First-principles data

[r²SCAN+rVV10] CdSnSbAs in I2_12_12_1: isochoric heat capacity (50 K) = 43.6 J/(mol K), isochoric heat capacity (100 K) = 74.0 J/(mol K), isochoric heat capacity (200 K) = 91.6 J/(mol K), isochoric heat capacity (298 K) = 96.0 J/(mol K), isochoric heat capacity (600 K) = 98.8 J/(mol K), isochoric heat capacity (1000 K) = 99.6 J/(mol K)
[r²SCAN+U+rVV10] Tutton salt Tl2Mn(SO4)2·6H2O: isochoric heat capacity (50 K) = 127 J/(mol K), isochoric heat capacity (100 K) = 217 J/(mol K), isochoric heat capacity (200 K) = 335 J/(mol K), isochoric heat capacity (298 K) = 418 J/(mol K), isochoric heat capacity (600 K) = 561 J/(mol K), isochoric heat capacity (1000 K) = 642 J/(mol K)
[DFT-r2SCAN] CeRhAs in Pnma: isochoric heat capacity (50 K) = 33.0 J/(mol K), isochoric heat capacity (100 K) = 55.8 J/(mol K), isochoric heat capacity (200 K) = 68.7 J/(mol K), isochoric heat capacity (298 K) = 72.0 J/(mol K), isochoric heat capacity (600 K) = 74.1 J/(mol K), isochoric heat capacity (1000 K) = 74.7 J/(mol K)
[DFT-r2SCAN] BaPd2As2 in P4/mmm: isochoric heat capacity (50 K) = 60.5 J/(mol K), isochoric heat capacity (100 K) = 97.5 J/(mol K), isochoric heat capacity (200 K) = 116.5 J/(mol K), isochoric heat capacity (298 K) = 121.0 J/(mol K), isochoric heat capacity (600 K) = 123.5 J/(mol K), isochoric heat capacity (1000 K) = 124.5 J/(mol K); vs measured: heat capacity 124 J/(mol K) (300 K, relaxation calorimetry)
[DFT-r2SCAN] hexagonal Ga2S3: isochoric heat capacity (50 K) = 28.5 J/(mol K), isochoric heat capacity (100 K) = 61.0 J/(mol K), isochoric heat capacity (200 K) = 97.0 J/(mol K), isochoric heat capacity (298 K) = 110.5 J/(mol K), isochoric heat capacity (600 K) = 121.0 J/(mol K), isochoric heat capacity (1000 K) = 123.5 J/(mol K); vs measured: Ga2S3 (Cc): heat capacity 24.999 cal/(mol K) (298 K)
[r²SCAN+rVV10] BiMnSe2Br in Pnma: isochoric heat capacity (50 K) = 58.5 J/(mol K), isochoric heat capacity (100 K) = 97.5 J/(mol K), isochoric heat capacity (200 K) = 116.5 J/(mol K), isochoric heat capacity (298 K) = 121.0 J/(mol K), isochoric heat capacity (600 K) = 124.0 J/(mol K), isochoric heat capacity (1000 K) = 124.5 J/(mol K)
[r²SCAN+rVV10] TcC3O3Cl in I-43m: isochoric heat capacity (50 K) = 40.0 J/(mol K), isochoric heat capacity (100 K) = 74.4 J/(mol K), isochoric heat capacity (200 K) = 115.2 J/(mol K), isochoric heat capacity (298 K) = 139.2 J/(mol K), isochoric heat capacity (600 K) = 168.0 J/(mol K), isochoric heat capacity (1000 K) = 183.2 J/(mol K)
[DFT-r2SCAN] K3BiO3 in I-43m: isochoric heat capacity (50 K) = 51.1 J/(mol K), isochoric heat capacity (100 K) = 98.7 J/(mol K), isochoric heat capacity (200 K) = 140.0 J/(mol K), isochoric heat capacity (298 K) = 155.4 J/(mol K), isochoric heat capacity (600 K) = 169.4 J/(mol K), isochoric heat capacity (1000 K) = 172.9 J/(mol K)
[r²SCAN+U] CoIn2SnO6 in R3: isochoric heat capacity (50 K) = 28 J/(mol K), isochoric heat capacity (100 K) = 80 J/(mol K), isochoric heat capacity (200 K) = 157 J/(mol K), isochoric heat capacity (298 K) = 196 J/(mol K), isochoric heat capacity (600 K) = 233 J/(mol K), isochoric heat capacity (1000 K) = 243 J/(mol K)
[DFT-r2SCAN] YAsO3 in R3m: isochoric heat capacity (50 K) = 21.5 J/(mol K), isochoric heat capacity (100 K) = 47.0 J/(mol K), isochoric heat capacity (200 K) = 80.0 J/(mol K), isochoric heat capacity (298 K) = 97.5 J/(mol K), isochoric heat capacity (600 K) = 116.0 J/(mol K), isochoric heat capacity (1000 K) = 121.5 J/(mol K)
[DFT-r2SCAN] BiMoO4F in C2/m: isochoric heat capacity (50 K) = 44.1 J/(mol K), isochoric heat capacity (100 K) = 81.2 J/(mol K), isochoric heat capacity (200 K) = 119.7 J/(mol K), isochoric heat capacity (298 K) = 138.6 J/(mol K), isochoric heat capacity (600 K) = 161.7 J/(mol K), isochoric heat capacity (1000 K) = 169.4 J/(mol K)
[r²SCAN+U] CrO in Cccm: isochoric heat capacity (50 K) = 5.4 J/(mol K), isochoric heat capacity (100 K) = 15.2 J/(mol K), isochoric heat capacity (200 K) = 30.0 J/(mol K), isochoric heat capacity (298 K) = 38.2 J/(mol K), isochoric heat capacity (600 K) = 46.4 J/(mol K), isochoric heat capacity (1000 K) = 48.6 J/(mol K)
[r²SCAN+rVV10] C10H14MnN8O2 in P-1: isochoric heat capacity (50 K) = 102 J/(mol K), isochoric heat capacity (100 K) = 203 J/(mol K), isochoric heat capacity (200 K) = 315 J/(mol K), isochoric heat capacity (298 K) = 385 J/(mol K), isochoric heat capacity (600 K) = 556 J/(mol K), isochoric heat capacity (1000 K) = 682 J/(mol K)
[r²SCAN+U+rVV10] Tl2Ni(H2P2O7)2·2H2O in P-1: isochoric heat capacity (50 K) = 108 J/(mol K), isochoric heat capacity (100 K) = 202 J/(mol K), isochoric heat capacity (200 K) = 332 J/(mol K), isochoric heat capacity (298 K) = 425 J/(mol K), isochoric heat capacity (600 K) = 586 J/(mol K), isochoric heat capacity (1000 K) = 673 J/(mol K)
[DFT-r2SCAN] alpha-LiNH2 in I-4: isochoric heat capacity (50 K) = 5.2 J/(mol K), isochoric heat capacity (100 K) = 18.0 J/(mol K), isochoric heat capacity (200 K) = 42.4 J/(mol K), isochoric heat capacity (298 K) = 55.6 J/(mol K), isochoric heat capacity (600 K) = 72.0 J/(mol K), isochoric heat capacity (1000 K) = 81.2 J/(mol K)
[DFT-r2SCAN] MgAlBO4 in Pnma: isochoric heat capacity (50 K) = 2.8 J/(mol K), isochoric heat capacity (100 K) = 21.0 J/(mol K), isochoric heat capacity (200 K) = 69.3 J/(mol K), isochoric heat capacity (298 K) = 103.6 J/(mol K), isochoric heat capacity (600 K) = 149.1 J/(mol K), isochoric heat capacity (1000 K) = 164.5 J/(mol K)
[r²SCAN+rVV10] CdAlSbTe in R3m: isochoric heat capacity (50 K) = 41.2 J/(mol K), isochoric heat capacity (100 K) = 68.4 J/(mol K), isochoric heat capacity (200 K) = 88.4 J/(mol K), isochoric heat capacity (298 K) = 94.0 J/(mol K), isochoric heat capacity (600 K) = 98.4 J/(mol K), isochoric heat capacity (1000 K) = 99.2 J/(mol K)
[r²SCAN+U] garnet-type Co3Al2Si3O12: isochoric heat capacity (50 K) = 38 J/(mol K), isochoric heat capacity (100 K) = 114 J/(mol K), isochoric heat capacity (200 K) = 248 J/(mol K), isochoric heat capacity (298 K) = 332 J/(mol K), isochoric heat capacity (600 K) = 440 J/(mol K), isochoric heat capacity (1000 K) = 476 J/(mol K)
[r²SCAN+rVV10] Sb4Te3 in R-3m: isochoric heat capacity (50 K) = 102.2 J/(mol K), isochoric heat capacity (100 K) = 149.1 J/(mol K), isochoric heat capacity (200 K) = 167.3 J/(mol K), isochoric heat capacity (298 K) = 171.5 J/(mol K), isochoric heat capacity (600 K) = 173.6 J/(mol K), isochoric heat capacity (1000 K) = 174.3 J/(mol K)
[r²SCAN+U] Ca2Cr2O7 in C2/m: isochoric heat capacity (50 K) = 40 J/(mol K), isochoric heat capacity (100 K) = 99 J/(mol K), isochoric heat capacity (200 K) = 173 J/(mol K), isochoric heat capacity (298 K) = 210 J/(mol K), isochoric heat capacity (600 K) = 252 J/(mol K), isochoric heat capacity (1000 K) = 266 J/(mol K)
[DFT-r2SCAN] NiMnSe2 in P-3m1: isochoric heat capacity (50 K) = 32.0 J/(mol K), isochoric heat capacity (100 K) = 70.0 J/(mol K), isochoric heat capacity (200 K) = 90.8 J/(mol K), isochoric heat capacity (298 K) = 95.6 J/(mol K), isochoric heat capacity (600 K) = 98.8 J/(mol K), isochoric heat capacity (1000 K) = 99.2 J/(mol K)
[r²SCAN+rVV10] HfP2O6F2 in P-3m1: isochoric heat capacity (50 K) = 38 J/(mol K), isochoric heat capacity (100 K) = 85 J/(mol K), isochoric heat capacity (200 K) = 145 J/(mol K), isochoric heat capacity (298 K) = 182 J/(mol K), isochoric heat capacity (600 K) = 235 J/(mol K), isochoric heat capacity (1000 K) = 258 J/(mol K)
[DFT-r2SCAN] Zn2AlO2N in Cmc2_1: isochoric heat capacity (50 K) = 15.6 J/(mol K), isochoric heat capacity (100 K) = 42.6 J/(mol K), isochoric heat capacity (200 K) = 84.6 J/(mol K), isochoric heat capacity (298 K) = 109.2 J/(mol K), isochoric heat capacity (600 K) = 136.8 J/(mol K), isochoric heat capacity (1000 K) = 144.6 J/(mol K)
[r²SCAN+U] MnAlO(PO4) in P2_1/c: isochoric heat capacity (50 K) = 19.2 J/(mol K), isochoric heat capacity (100 K) = 52.0 J/(mol K), isochoric heat capacity (200 K) = 100.0 J/(mol K), isochoric heat capacity (298 K) = 130.4 J/(mol K), isochoric heat capacity (600 K) = 172.8 J/(mol K), isochoric heat capacity (1000 K) = 188.8 J/(mol K)